| formula | space group | case | theory | remark | result | lab value |
|---|---|---|---|---|---|---|
| Cr$_{2}$Zn | P-3m1 | u: 5.2, double counting: fixed, kelvin: 600 | PBEsol+DMFT at 600 K with U = 5.2 eV and a fixed double counting, paramagnetic | - | DMFT gap in the paramagnetic phase 0.0 eV; m*/m$_{band}$ (DMFT) 1.60; linear specific-heat coefficient γ (DMFT, per f.u.) 4.6 mJ/(mol K²); largest long-lived local moment along one axis in paramagnetic DMFT 0.40 Bohr magnetons; maximum instantaneous local moment along a single axis (DMFT) 2.26 Bohr magnetons | - |
| chalcopyrite copper indium sulfide | I-42d | - | r2SCAN meta-GGA | without LO-TO splitting | highest phonon wavenumber at q = 0 (without LO–TO splitting) 320 1/cm | highest zone-centre phonon 328 cm⁻¹ (infrared spectroscopy) |
| Na$_{7}$S$_{6}$U | R3 | - | r2SCAN meta-GGA | - | distance to the convex hull 51 meV atom⁻¹; crystal binding energy relative to isolated atoms 3.60 eV per atom; density 2.92 g/cc; heat of formation with spin-orbit effects included -1.414 eV per atom | - |
| scandium(III) selenide | R-3m | - | r²SCAN+rVV10 | - | energy separation between the two highest valence bands 0.06 eV | - |
| Rh2AgSe4 | I41/amd | Cl substituting for Se, 1 in 16 | TM | - | D(E) averaged from about 0.4 eV below to about 0.4 eV above E$_{F}$ 0.457 states/eV per atom | - |
| CuSbAs2 | I-42d | - | r²SCAN+rVV10 | - | volume per atom 23.9 Å^3/atom | - |
| As$_{4}$FeLa$_{2}$Rh$_{3}$ | P-4m2 | - | r2SCAN meta-GGA | - | electronic DOS at the Fermi energy 0.42 per eV per atom | - |
| Bi$_{6}$Nb$_{3}$O$_{18}$Sc | P1 | - | r2SCAN meta-GGA | - | shear modulus μ 49.4 GPa; Young's modulus E 120 GPa; Poisson's coefficient ν 0.21; density 7.91 g/cc; hydrostatic bulk modulus 68.0 GPa; A^U 0.32 | - |
| BaPd(IO3)4 | P1 | - | r2SCAN meta-GGA | - | main component V$_{zz}$ of the EFG tensor at Ba 11.3 ×10²¹ V/m²; EFG asymmetry parameter η at the Ba site 0.82; absolute value of the nuclear quadrupole coupling constant of barium 64.5 MHz; highest nuclear quadrupole resonance frequency of barium 35.7 MHz | - |
| Ga2TeS2 | I41md | - | r²SCAN and r²SCAN+rVV10 | signs depend on the cell's orientation | linear electro-optic coefficient r$_{33}$ -1.50 pm/V; linear electro-optic coefficient r$_{13}$ 0.56 pm/V; linear electro-optic coefficient r$_{51}$ 0.43 pm/V | - |
| Ag$_{7}$Sn | Fm-3m | biaxial ε$_{∥}$ = +1%, (111) plane | r²SCAN+SOC | - | volume per atom 18.2 Å^3/atom | - |
| Ca$_{2}$Ga$_{4}$MgPt$_{3}$ | P-4m2 | - | r2SCAN meta-GGA | - | average volume of calcium atoms by Bader partitioning 13.8 Å³; average volume of magnesium atoms by Bader partitioning 6.4 Å³; average volume of platinum atoms by Bader partitioning 28.6 Å³; average volume of gallium atoms by Bader partitioning 18.1 Å³ | - |
| AsRhSb | P2$_{1}$/c | - | r2SCAN meta-GGA | - | main component V$_{zz}$ of the EFG tensor at Rh -5.38 ×10²¹ V/m²; EFG asymmetry parameter η at the Rh site 0.80; main component V$_{zz}$ of the EFG tensor at Sb -11.7 ×10²¹ V/m²; EFG asymmetry parameter η at the Sb site 0.96; absolute value of the nuclear quadrupole coupling constant of antimony 154 MHz; highest nuclear quadrupole resonance frequency of antimony 40.9 MHz | - |
| Ca3Pd6Sn2 | Im-3m | - | r2SCAN meta-GGA | - | volume per atom 21.0 Å^3/atom | - |
| Sr2Au2SbP | P-6m2 | - | r²SCAN+rVV10 | - | Sr 4d projected DOS at the Fermi level (states/eV per Sr atom) 0.035; Au 5d projected DOS at the Fermi level (states/eV per Au atom) 0.024; Sb 5s projected DOS at the Fermi level (states/eV per Sb atom) 0.002; Sb 5p projected DOS at the Fermi level (states/eV per Sb atom) 0.12; P 3p projected DOS at the Fermi level (states/eV per P atom) 0.059 | - |
| AlCoFe$_{4}$ | P3m1 | double counting: fixed, bands: pbesol, kelvin: 600 | PBEsol+DMFT at 600 K with a fixed double counting | - | magnetic-ion PDOS normalized to the total DOS at the poorer DMFT gap edge (0 when the gap is absent or determined by a wide band) 0.00 %; mean long-time local moment on iron in dynamical mean-field theory 1.79 Bohr magnetons | - |
| ClDyO$_{4}$W | C2/m | - | r2SCAN meta-GGA | - | effective mass of holes in the c direction 0.57 m_e | - |
| F$_{6}$NaRhTl$_{2}$ | Fm-3m | - | r²SCAN shifted to the HSE06 gap | - | static index of refraction (electronic only) 1.77; electronic contribution to the dielectric constant 3.14; refractive index at a wavelength of 589 nm 1.80; Abbe coefficient 41; direct absorption edge (α = 1 μm⁻¹) 4.13 eV; computed excess of the optical onset over the energy gap 0.14 eV | - |
| MgHg2Se3 | Imm2 | Hg vacancy, in the growth that favours it most | r²SCAN+rVV10 with HSE06 band edges | further charges may be stable | E$_{form}$ (E$_{F}$ at midgap) 1.77 eV | - |
| CaGeZn | P-6m2 | p-type carriers | HSE06 with spin–orbit coupling | - | S (300 K, doping 1e+18 cm⁻³) -13 μV K⁻¹; S (300 K, doping 1e+19 cm⁻³) -13 μV K⁻¹; S (300 K, doping 1e+20 cm⁻³) -12 μV K⁻¹; S (300 K, doping 1e+21 cm⁻³) 14 μV K⁻¹ | - |
| Ba$_{2}$InOSb | P2$_{1}$/m | - | r²SCAN+rVV10 | - | mean Ba on-site force constant 70 N/m; mean In on-site force constant 104 N/m; mean Sb on-site force constant 70 N/m; mean O on-site force constant 94 N/m | - |
| IrMg$_{3}$Si$_{2}$Y$_{3}$ | P-62m | - | optB88-vdW | - | D(E) averaged from about 0.2 eV below to about 0.2 eV above E$_{F}$ 0.503 states/eV per atom | - |
| K-phase NO$_{2}$SiY | C2/c | missing N atom (v$_\text{N}$), Wyckoff site 8f, x = 0.1, y = 0.34, z = 0.12 | HSE06 hybrid DFT | By its imaginary polar vibration the perfect crystal would distort at 0 K, and these numbers are for the undistorted form | (3+/+) transition level above the valence band 1.39 eV; (3+/+) transition level below the conduction band 4.38 eV; (+/−) transition level above the valence band 4.74 eV; (+/−) transition level below the conduction band 1.03 eV | - |
| CaMg$_{5}$P$_{4}$ | P-3m1 | (0001)-plane biaxial strain: +2.4%, cell clamped out of plane | r2SCAN meta-GGA | - | lowest optical phonon frequency at Γ (imaginary shown as negative) 81.13 1/cm; average ε$_{∞}$ 7.477; orientationally averaged refractive index in the long-wavelength limit 2.735; signed birefringence (n$_{ε}$ − n$_{ω}$) 0.059 | - |